DFT results

We ran r2SCAN on a palladium substitutional on ruthenium (site 1 of 5) in hexagonal IrRu4 [No. 187] (12.5% Pd) and found that its a-axis lattice constant is 2.718 angstrom, its c is 21.63 angstrom, its ⟨d⟩ from the doped site to its 12 NNs is 2.747 angstrom and its ΔV_atom/V_atom is 1.032 %.
When a zinc substitutional on platinum in tetragonal GaAgPdPt [No. 99] (10% Zn) is calculated with r2SCAN, the a-axis lattice constant is 2.903 angstrom, the c is 7.268 angstrom, the ⟨d⟩ from the doped site to its 13 NNs is 2.861 angstrom and the ΔV_atom/V_atom is 0.141 %.
We ran r2SCAN on a sulfur substitutional on nitrogen (site 2 of 2) in monoclinic Ti2HfMg3N6 [No. 12] (1 in 18) and found that its a-axis lattice constant is 5.376 angstrom, its unit cell dimension b is 9.308 angstrom, its c is 5.402 angstrom, its ⟨d⟩ from the doped site to its 6 NNs is 2.387 angstrom and its ΔV_atom/V_atom is 3.594 %.
When tetragonal InCoTiHf [No. 99] (+1% uniaxial strain along [110]) is calculated with PBEsol, the a-axis lattice constant is 2.988 angstrom, the c is 7.513 angstrom, the density is 9.902 g/cc, the mean distance to the closest neighbouring atom is 2.673 angstrom, the distance from cobalt to the closest atom in its first coordination shell is 2.487 angstrom and the maximum first-shell bond length around cobalt is 2.988 angstrom.
We ran r2SCAN+D3(BJ) on an iodine substitutional on sulfur in rhombohedral IrSF [No. 160] (1 in 16) and found that its a-axis lattice constant is 3.362 angstrom, its c is 14.84 angstrom, its ⟨d⟩ from the doped site to its 3 NNs is 2.524 angstrom and its ΔV_atom/V_atom is 2.143 %.
When ZrIrSn [P-62c] is calculated with PBE, the a-axis lattice constant is 7.393 angstrom and the c is 7.401 angstrom. Experiment gives it a = 7.321, c = 7.322 Å (single crystal, single-crystal X-ray diffraction).
We ran HSE06 on Ca4Al6WO16 [I-43m] and found that its a-axis lattice constant is 9.377 angstrom. When it is measured, a = 9.29 Å (diffraction).
When monoclinic Ni6Pt6CoFe [No. 8] is calculated with PBEsol, the a-axis lattice constant is 29.42 angstrom, the unit cell dimension b is 2.659 angstrom, the c is 4.588 angstrom, the density is 15.17 g/cc, the mean distance to the closest neighbouring atom is 2.501 angstrom and the β (conventional cell) is 92.81 deg.
When KAgO2 [C2/c] (+1.5% biaxial strain in the (001) plane) is calculated with r2SCAN, the a-axis lattice constant is 6.854 angstrom, the unit cell dimension b is 8.641 angstrom, the c is 5.792 angstrom, the density is 3.687 g/cc, the mean distance to the closest neighbouring atom is 2.173 angstrom and the distance from potassium to the closest atom in its first coordination shell is 2.689 angstrom.
We ran HSE06+D3 on triclinic iodine(III) chloride (ICl3) [No. 2] (at 2 GPa) and found that its a-axis lattice constant is 5.286 angstrom, its unit cell dimension b is 5.582 angstrom, its c is 8.126 angstrom, its density is 3.502 g/cc, its mean distance to the closest neighbouring atom is 2.419 angstrom and its distance from iodine to the closest atom in its first coordination shell is 2.329 angstrom. Experiment gives ICl3 (P-1) a = 5.48 Å (X-ray diffraction, on the paper's own axes). Experiment gives ICl3 (P-1) at ambient pressure a density of 3.19 g/cm³.
We ran r2SCAN on orthorhombic In3GaN4 [No. 31] and found that its a-axis lattice constant is 6.905 angstrom, its unit cell dimension b is 5.981 angstrom, its c is 5.585 angstrom, its density is 6.770 g/cc and its mean distance to the closest neighbouring atom is 2.027 angstrom.
When orthorhombic PdZr2Si2 [No. 71] (at 6 GPa) is calculated with r2SCAN, the a-axis lattice constant is 3.768 angstrom, the unit cell dimension b is 5.344 angstrom, the c is 8.151 angstrom, the density is 6.981 g/cc, the mean distance to the closest neighbouring atom is 2.527 angstrom and the distance from palladium to the closest atom in its first coordination shell is 2.410 angstrom.
When hexagonal Ga6Al2Y [No. 191] is calculated with r2SCAN (remark: doubtful), the a-axis lattice constant is 7.816 angstrom and the c is 3.110 angstrom.
We ran r2SCAN+D3(BJ) on a chlorine substitutional on sulfur (site 1 of 3) in monoclinic Nb2PdS6 [No. 12] (8.33% Cl) and found that its a-axis lattice constant is 11.87 angstrom, its unit cell dimension b is 3.286 angstrom, its c is 9.898 angstrom, its ⟨d⟩ from the doped site to its 3 NNs is 2.540 angstrom and its ΔV_atom/V_atom is 0.643 %.
When L10 HgPt is calculated with r2SCAN+rVV10, the a-axis lattice constant is 2.985 angstrom and the c is 3.886 angstrom. Measurements on it find a = 2.971, c = 3.825 Å (diffraction).
When alpha-MnS [Fm-3m] is calculated with PBE, the a-axis lattice constant is 5.132 angstrom. In experiments on it, a = 5.224 Å (face-centred cubic).